Computed values

The (0001) face of ilmenite-type MgGeO₃ (18.6 Å film) was studied in DFT (LDA) (remark: doubtful: it includes the strain energy of another functional's geometry), where its surface energy equals 1.31 J/m².
triclinic CuMnOF₂ (P1, no. 1) was studied in r2SCAN+rVV10, where its density equals 4.60 g/cm³, its energy above competing phases equals 164 meV/atom and its cohesive energy equals 4.34 eV/atom.
trigonal Li₇Mn₄N₈ (P3m1, no. 156) (double counting: following, kelvin: 600) was studied in PBEsol+DMFT at 600 K, where its magnetic ions' share of the states at the poorer edge of the gap by DMFT, taken as 0 if there is no gap or a wide band sets it equals 0.0 %.
Ruddlesden-Popper Ba₂ZrO₄ was studied in DFT-PBEsol, where its lowest optical phonon at the zone centre (negative if imaginary) equals 82.74 cm⁻¹, its mean electronic relative permittivity equals 4.574, its long-wavelength refractive index (mean over directions) equals 2.139 and its birefringence (extraordinary less ordinary index) equals 0.033.
Within a calculation of effective masses (r2SCAN on HSE06's structure, without spin-orbit coupling), CuGa2Si2As5 (P1) is found to have a distance from the holes' edge to the other spin's of 0.00 eV and a mean mass of the heavier carrier in r2SCAN of 0.35 mₑ.
Within r2SCAN+rVV10, orthorhombic KCoTiO₄ (Pma2, no. 28) is found to have an energy of formation of -2.39 eV per atom.
Within PET-OMAD-S (machine-learned potential), cubic InAl₃As₄ (P-43m, no. 215) is found to have a shear modulus (Hill average) of 31.84 GPa, a Young's modulus (Hill average) of 81.77 GPa, an elastic constant C11 of 90.79 GPa, an elastic constant C12 of 49.35 GPa, an elastic constant C44 of 42.46 GPa and a Poisson's ratio (Hill average) of 0.284.
The (0001) face of hexagonal close-packed Ru (8.6 Å film) was studied in RPBE, where its work function equals 4.80 eV. Measurements on it find a work function of 5.52 eV (single crystal, (0001) face, photoemission).
Within hybrid DFT (HSE06), TlSe-type InGaTe₂ (I4/mcm, no. 140) is found to have a density of 5.93 g/cm³ and an energy above competing phases of 90 meV/atom.
Within DFT (r2SCAN), monoclinic CaIn₇Sn (Cm, no. 8) is found to have a mean absorption of a small sphere in water from 700 to 1350 nm of 1.6 μm² per μm³ and a mean absorption of a small sphere in water from 400 to 700 nm of 7.7 μm² per μm³.
Within DFT-PBEsol, Ba2ZnMoO6 (Fm-3m) is found to have a lowest optical phonon at the zone centre (negative if imaginary) of 105.5 cm⁻¹, a mean lattice thermal conductivity at 300 K of 3.779 W/(m K) and a mean lattice thermal conductivity at 300 K with a single isotope of each element of 3.812 W/(m K).
tetragonal Ta₂₂Cd₅C₂₂ (I4/mmm, no. 139) was studied in r2SCAN, from the optical spectrum, where its plasma energy of the free electrons equals 6.22 eV.
Within DFT (r2SCAN), orthorhombic NpMoB₄ (Pbam, no. 55) (remark: the magnetic order is undecided) is found to have a largest atomic moment of 3.04 μB, a magnetisation of 0.00 T, a size of the spin polarisation at Fermi level of 0.0 % and a lead of parallel spins over the best other order of -40 meV per magnetic atom.
Within r2SCAN with independent particles and HSE06's gap, orthorhombic Ba₂LaInSe₅ (Cmc2₁, no. 36) (gap: HSE06, wavelength: 589, thickness: 500) is found to have an electronic permittivity by independent particles of 5.96.
rhombohedral LaAlO₃ (R-3c, no. 167) was studied in PBE+D3(BJ), where its calculated smallest direct gap equals 3.955 eV. Experiment gives it a band gap of 5.6 eV (single crystal, optical measurement).
Within r2SCAN+D4, γ-AlO(OH) (Cmc2₁, no. 36) is found to have a density of 3.15 g/cm³ and an energy above competing phases of 12 meV/atom. Measurements on AlO(OH) (diaspore, Pnma) find a density of 3.41 g/cm³.